PtGe (P2₁3) by HSE06 => atomic volume 16.2 Å³ per atom; vs experiment: PtGe (Pnma): volume = 16.14 Å³/atom (diffraction)
Sr₂AgCuS₂F₂ (P4̄m2) by r²SCAN => minimum Sr–F interatomic distance 2.47 Å, minimum Ag–S interatomic distance 2.56 Å, minimum Cu–S interatomic distance 2.56 Å